Simulation summary

Q: What does DFT (PBEsol) give for Al2PSb in P3m1?
A: The elastic constant C33 is 136.7 GPa, the elastic constant C44 is 27.00 GPa, the Poisson's ratio (Hill average) is 0.279, the Vickers hardness (empirical estimate) is 5.124 GPa, the longitudinal speed of sound in a polycrystal is 5.632 km/s and the transverse speed of sound in a polycrystal is 3.119 km/s.

Task: estimate the DFT (PBEsol) result for alpha-germanium monotelluride in No. 160 ((0001)-plane biaxial strain: +1%).
Answer: elastic constant C33 55.66 GPa, elastic constant C44 33.76 GPa, energy relative to the unstrained cell 1.605 meV/atom, mean in-plane stress, positive in tension 0.971 GPa, Poisson's ratio (Hill average) 0.211 and longitudinal speed of sound in a polycrystal 3.625 km/s
In experiments on unstrained GeTe (R3m), the Poisson's ratio is 0.27 (resonant ultrasound spectroscopy at room temperature). In experiments on unstrained GeTe (rhombohedral, R3m), the longitudinal speed of sound is 3.384 km/s (ceramic, 300 K, ultrasonic flaw detector).

Q: What does DFT (PBEsol) give for MoWHfC$_{3}$ in No. 156?
A: The elastic constant C33 is 502.3 GPa, the elastic constant C44 is 203.6 GPa, the Drude plasma energy (mean over directions) is 5.272 eV, the Drude plasma energy (in the basal plane) is 5.356 eV, the Drude plasma energy (along c) is 5.099 eV and the resistivity times mean free path, ρλ (mean over directions) is 8.866 10⁻¹⁶ Ω m².

Task: estimate the DFT (PBEsol) result for MgZnO2 in P3m1.
Answer: elastic constant C33 170.3 GPa, elastic constant C44 42.80 GPa, Poisson's ratio (Hill average) 0.355, longitudinal speed of sound in a polycrystal 6.644 km/s, transverse speed of sound in a polycrystal 3.152 km/s and elastic Debye temperature 463.3 K

Task: estimate the DFT (PBEsol) result for ordered CdS$_{0.5}$Se$_{0.5}$ in No. 156.
Answer: elastic constant C33 88.30 GPa, elastic constant C44 13.63 GPa, Poisson's ratio (Hill average) 0.371, longitudinal speed of sound in a polycrystal 3.841 km/s, transverse speed of sound in a polycrystal 1.739 km/s and elastic Debye temperature 195.8 K

Q: What does DFT (PBEsol) give for YNaSe$_{2}$ in No. 166 ((0001)-plane biaxial strain: -1.6%)?
A: The elastic constant C33 is 63.69 GPa, the elastic constant C44 is 24.47 GPa, the energy relative to the unstrained cell is 4.206 meV/atom, the mean in-plane stress, positive in tension is -1.656 GPa, the Poisson's ratio (Hill average) is 0.247 and the longitudinal speed of sound in a polycrystal is 4.231 km/s.

Q: What does DFT (PBEsol) give for calcium magnesium nitride (CaMg$_{2}$N$_{2}$) in No. 164 ((0001)-plane biaxial strain: -2.4%)?
A: The elastic constant C33 is 176.8 GPa, the elastic constant C44 is 95.56 GPa, the energy relative to the unstrained cell is 12.55 meV/atom, the mean in-plane stress, positive in tension is -6.605 GPa, the Poisson's ratio (Hill average) is 0.228 and the longitudinal speed of sound in a polycrystal is 8.664 km/s.

Q: What does DFT (PBEsol) give for Ba2NH in R-3m (+1% biaxial strain in the (0001) plane)?
A: The elastic constant C33 is 51.51 GPa, the elastic constant C44 is 19.77 GPa, the energy relative to the unstrained cell is 1.069 meV/atom, the mean in-plane stress, positive in tension is 0.830 GPa, the Poisson's ratio (Hill average) is 0.250 and the longitudinal speed of sound in a polycrystal is 3.513 km/s.

Q: What does DFT (PBEsol) give for Ga2AlP3 in I-4m2?
A: The elastic constant C33 is 131.7 GPa, the elastic constant C44 is 63.97 GPa, the Poisson's ratio (Hill average) is 0.253, the Vickers hardness (empirical estimate) is 7.617 GPa, the longitudinal speed of sound in a polycrystal is 6.559 km/s and the transverse speed of sound in a polycrystal is 3.771 km/s.

Q: What does DFT (PBEsol) give for B2NP in P-4m2?
A: The elastic constant C33 is 504.8 GPa, the elastic constant C44 is 249.0 GPa, the Poisson's ratio (Hill average) is 0.146, the Vickers hardness (empirical estimate) is 32.42 GPa, the longitudinal speed of sound in a polycrystal is 12.70 km/s and the transverse speed of sound in a polycrystal is 8.176 km/s.

Q: What does DFT (PBEsol) give for beta-cristobalite SiO2 in I-42d (+2.25% biaxial strain in the (001) plane)?
A: The elastic constant C33 is 75.55 GPa, the elastic constant C44 is 18.27 GPa, the energy relative to the unstrained cell is 1.669 meV/atom, the mean in-plane stress, positive in tension is 0.899 GPa, the Poisson's ratio (Hill average) is 0.050 and the longitudinal speed of sound in a polycrystal is 5.302 km/s.
Experiment gives unstrained SiO2 (amorphous) a longitudinal speed of sound of 5968 m/s (293 K). Experiment gives unstrained SiO2 (amorphous, vitreous) a Poisson's ratio of 0.17 (298 K).

Q: What does DFT (PBEsol) give for AlB2-type hafnium diboride (under an applied pressure of 2.5 GPa)?
A: The elastic constant C33 is 490.7 GPa, the elastic constant C44 is 284.5 GPa, the Poisson's ratio (Hill average) is 0.139, the longitudinal speed of sound in a polycrystal is 7.366 km/s, the transverse speed of sound in a polycrystal is 4.771 km/s and the elastic Debye temperature is 731.6 K.
In experiments on HfB2 (P6/mmm) at ambient pressure, the Poisson's ratio is 0.12 (298 K) and the Debye temperature is 499 K (calorimetric, low-temperature heat capacity).